Computed values

LiCuMoO4 in No. 82 | HSE06 | calculated smallest direct gap 3.03 eV
Mn5O6(P2O7) in P-1 | r²SCAN | E_form -2.07 eV per atom
NbOBrI in No. 5, two-dimensional structure, 1 layer thick | MACE-MPA-0+D3(BJ) (machine-learned potential) | energy of cleavage 0.25 J/m2
Zr6PdPb2 in No. 189 | r²SCAN | E_form -0.38 eV per atom
AgSb2Se3Cl in No. 12 | r2SCAN+rVV10 | magnetization M 0.00 μB per atom
HfAlCN in No. 156 | PBE (remark: doubtful: the gap is so narrow that the bands may be inverted) | electron band mass 0.31 mₑ
PuPdB2 in No. 62 | PBE | E_form -0.32 eV per atom
CaZn5 in No. 191 | PBEsol | ρλ along the c-axis 10.65 10⁻¹⁶ Ω m²
Cs3EuI5 in No. 140 | PBE | ρ 3.93 g cm⁻³ | decomposition energy ΔEd (compound minus competing phases) 73 meV per atom | E_coh per atom 2.71 eV per atom [experimental value: Cs3EuI5 (phase not stated): density 4.55 g/cm³ (hexagonal)]
AgInAl2Te5 in No. 1 | HSE06 | E_form -0.51 eV per atom
C (carbon) in No. 166, biaxially strained by -1.5% in the (0001) plane | rev-vdW-DF2 | atomic volume 8.6 Å3/atom [experimental value: unstrained C (Fd-3m): volume 5.67 Å³/atom (diffraction)]
SnS2 (tin(IV) sulfide) in No. 141 | HSE06 | calculated smallest direct gap 1.97 eV [experimental value: SnS2 (CdI2 type, P-3m1): smallest direct gap 2.88 eV (single crystal, forbidden direct transitions, optical absorption)]
B2NP in No. 122, biaxially strained by +0.5% in the (110) plane | GLLB-SC | hole effective mass (harmonic mean over directions) 1.355 mₑ
NaCrTiO4 in No. 11 | r2SCAN+rVV10 | K0 91 GPa
LiSrN in No. 131 | r²SCAN | electronic part of the relative permittivity (εel) 5.84
Mg2RhSn in No. 216 | PBEsol | E_form -0.32 eV per atom
CsPrCdTe3 in Cmcm | r2SCAN+rVV10 | K0 20 GPa
Ga25In11N36:Ba (10 nm thick) | VASP (HSE06 on PBE+U geometries) | defect level position above Ev 1.118 eV | e⁻ capture barrier 0.180 eV | base-10 logarithm of the SRH lifetime τ_SRH -7.81 s | IQE at J = 1000 A/cm² 46.3 %
Cr7Mo2N10 in No. 10 | r²SCAN | largest local moment 2.37 Bohr magnetons | saturation magnetisation μ_0M_s 0.00 T | abs(P(EF)) 0.0 % | energy gain of the FM state over the most stable alternative spin configuration -222 meV per magnetic atom
BaBe2Si2 in I4/mmm | r²SCAN | E_form -0.12 eV per atom
Ta2VB6 in No. 166 | PBE | K0 295 GPa
CaCoAsF in No. 129 | r²SCAN | ρ 5.19 g cm⁻³ | decomposition energy ΔEd (compound minus competing phases) -13 meV per atom | E_coh per atom 4.62 eV per atom | DOS at EF 0.26 per eV per atom
Rb2Cr3Se4 in No. 8 | r²SCAN | E_form -0.96 eV per atom
Ba3Ir4Hg4 in No. 217 | r²SCAN | ρ 11.52 g cm⁻³ | E_coh per atom 3.58 eV per atom | DOS at EF 0.20 per eV per atom
IrGaGe in No. 216 | r²SCAN | planar-surface αs 31 % | localised surface plasmon Q factor (−ε1/ε2) for 800 nm light 1.85 | reflectance at 800 nm 83 % | daylight transmittance at a film thickness of 10 nm 37 % | polarization-dependent reflectance difference (800 nm) 0 points
CrF2 (chromium difluoride) in No. 139 | r²SCAN | largest local moment 2.88 Bohr magnetons | saturation magnetisation μ_0M_s 0.07 T | energy gain of the FM state over the most stable alternative spin configuration -233 meV per magnetic atom [experimental value: CrF2 (distorted rutile, P21/c): ordered moment 4 μB (for Cr)]
Y2Au in No. 62 | PBEsol, at 300 K with vibrations | atomic volume at room temperature with phonon contributions (PBEsol) 25.67 Å3/atom [experimental value: volume 26.05 Å³/atom (293 K, diffraction)]
LiLa3O2N2 in Cm | r²SCAN | magnetization M 0.00 μB per atom
Pt2In in No. 194 | PBE | atomic volume 17.4 Å3/atom
Ti3SnS8 in No. 164, two-dimensional structure, N = 2 layers | PBE+D3(BJ) | energy of cleavage 0.47 J/m2
YNiAl in No. 189 | r²SCAN | ρ 5.35 g cm⁻³ | decomposition energy ΔEd (compound minus competing phases) 8 meV per atom | E_coh per atom 4.71 eV per atom | DOS at EF 0.78 per eV per atom
TiGeO3 in R-3 | r2SCAN with independent particles and HSE06's gap, at long wavelengths | long-wavelength birefringence in the independent-particle approximation 0.176 | zero-frequency IPA refractive index n(0) 2.25